First-principles data

DFT (PBEsol) gives rock-salt PbTe (Fm-3m) a calculated band gap of 0.6 eV. Experimentally, it has a band gap of 0.31 eV (rock salt, 300 K).
DFT (LDA) predicts that orthorhombic BaBr2 (Pnma) has a mean electron effective mass of 0.60 m_e.
r2SCAN+rVV10 predicts that tetragonal BaMg₄SiAs₂ (P4/mmm) has a density of 3.57 g/cm³, an energy above competing phases of 28 meV/atom and a cohesive energy of 3.32 eV/atom.
DFT (PBE) gives Dy2CBr2 (P-3m1) a formation energy of -1.3 eV/atom.
DFT (PBEsol) gives trigonal HfTaCN (P3m1) a density of states within about 0.2 eV of the Fermi level of 0.198 states/eV per atom, a mean Fermi velocity of 5.012 10⁵ m/s, a Drude plasma energy (mean over directions) of 3.880 eV, a Drude plasma energy (in the basal plane) of 3.185 eV, a Drude plasma energy (along c) of 4.986 eV and a resistivity times mean free path, ρλ (mean over directions) of 19.43 10⁻¹⁶ Ω m².
r2SCAN+U gives rhombohedral CoCrO₃ (R3c) a volume of 9 Å³/atom.
DFT (PBEsol) gives tetragonal B₂NP (P-4m2) (-1% strain applied along the [001] axis) a transverse speed of sound in a polycrystal of 8.183 km/s and an elastic Debye temperature of 1308 K.
DFT (PBEsol) gives rorisite (CaFCl) (P4/nmm) (biaxial ε∥ = +3%, (001) plane) a calculated smallest direct gap of 5.560 eV.
non-SCC DFTB (tight binding) predicts that cubic carbon (Fd-3m) (under 15 GPa) has a calculated smallest direct gap of 7.997 eV. In experiments on C (diamond, Fd-3m) at ambient pressure, the smallest direct gap is 7.35 eV.
MS2 predicts that rh-indium oxide has a mean electron effective mass of 0.16 m_e. In experiments on In2O3 (Ia-3), the electron mass is 0.3 m_e (density-of-states).
DFT (r2SCAN) gives trigonal LiBe₂P₂ (P-3m1) a logarithmic mean energy of the phonons that couple of 18.2 meV, a London penetration depth without defects in r2SCAN of 59 nm, a coherence length without defects in r2SCAN of 89 nm, a spread of the superconducting gap over the Fermi surface in r2SCAN of 25 % and a product of λ and the phonons' mean square energy in r2SCAN of 860 meV².
rev-vdW-DF2 gives orthorhombic GeBrCl (Cmc2₁) a density of 3.66 g/cm³.
r2SCAN with spin-orbit coupling predicts that monoclinic LiGe₂As₃ (Cc) has a band gap with spin-orbit coupling in r2SCAN of 0.38 eV.
DFT (r2SCAN) predicts that Li3Eu3Pb2Bi (P-6m2) has a density of 7.39 g/cm³, an energy above competing phases of 18 meV/atom, a cohesive energy of 2.84 eV/atom and a states at Fermi level of 0.32 per eV per atom.
DFT (r2SCAN) predicts that orthorhombic Cd(HCO₂)(OH) (Pmn2₁) (remark: without LO-TO splitting) has a highest zone-center phonon frequency of 3555 cm-1.
DFT (r2SCAN) predicts that ZrVO3(PO4) (P-1) has a formation energy of -2.9 eV/atom.
DFT (r2SCAN) gives hexagonal RbNbS₂ (P6₃/mmc) a static dielectric constant of 12.
AM05 predicts that zinc-blende ZnS (F-43m) (+1% strain applied along the [111] axis) has an energy relative to the unstrained cell of 0.644 meV/atom and a uniaxial stress, positive in tension of 1.010 GPa.
PET-OMAD-S (machine-learned potential) predicts that tetragonal lanthanum oxytelluride (I4/mmm) (biaxial ε∥ = +1.5%, (001) plane) has a volume of 22 Å³/atom. When unstrained La2O2Te (I4/mmm) is measured, the volume is 22.26 Å³/atom (diffraction).
DFT (r2SCAN) predicts that β-tin monosulfide has a hole mass in the heaviest direction of 0.53 mₑ, a holes' distance to the next band at their edge of 1.71 eV, an electrons' least distance to the next band, among the states near their edge of 2.67 eV, a holes' least distance to the next band, among the states near their edge of 1.41 eV, a hole mass in the lightest direction within the layers in r2SCAN of 0.05 mₑ and a ratio of the heaviest to the lightest hole mass within the layers in r2SCAN of 3.0. Measurements on SnS (orthorhombic, Pnma) find a hole mass of 0.95 m_e (density-of-states).
MS2 gives hcp scandium a density of states within about 0.2 eV of the Fermi level of 1.836 states/eV per atom and a mean Fermi velocity of 2.442 10⁵ m/s.
DFT (r2SCAN) gives tetragonal Mg₃In (I4/mmm) a density of 3.48 g/cm³, an energy above competing phases of 15 meV/atom, a cohesive energy of 1.98 eV/atom and a states at Fermi level of 0.37 per eV per atom.
r2SCAN+U predicts that orthorhombic Co₂O(PO₄) (Pnma) has a largest altermagnetic splitting of 0.12 eV, a mean altermagnetic splitting of 0.015 eV and a lead of the best altermagnetic order over the best other of 16.6 meV per magnetic atom.
r2SCAN+rVV10 gives monoclinic CsTaBr₂Cl₄ (C2/c) a formation energy of -1.7 eV/atom.
r2SCAN+U predicts that triclinic In₃VF₆ (P1) has a density of 4.70 g/cm³ and an energy above competing phases of 52 meV/atom.
MACE-MPA-0 (machine-learned potential) gives hexagonal ordered Hf₀.₅Ti₀.₅C (P-6m2) (remark: doubtful: it relaxed to a cell whose proportions differ from the given one's by over 8%) a formation energy of -0.8 eV/atom.
DFT (PBE) gives DyPtSb (F-43m) a formation energy of -1.2 eV/atom.
DFT (LDA) predicts that rock-salt rubidium fluoride (Fm-3m) (under 1 GPa) has a calculated band gap of 5.8 eV. When RbF (rock salt, Fm-3m) at ambient pressure is measured, the band gap is 10.3 eV (mostly low-temperature values).
DFT (r2SCAN) predicts that hexagonal SrPdP (P6₃/mmc) has a volume of 22 Å³/atom.
DFT (r2SCAN) gives AlB2-type hafnium diboride (P6/mmm) (under 5 GPa) a resistivity times mean free path, ρλ (along c) of 23.02 10⁻¹⁶ Ω m².
WC gives beta-tin (110) (I4₁/amd) (slab thickness = 4.2 Å) (remark: doubtful: it includes the strain energy of another functional's geometry) a surface energy of 0.6 J/m2. In the lab, Sn (I41/amd) shows a mean surface energy of 0.685 J/m² (solid-vapour, at the melting point).
DFT (r2SCAN) predicts that ScSbO4 (Cmmm) has a formation energy of -2.6 eV/atom.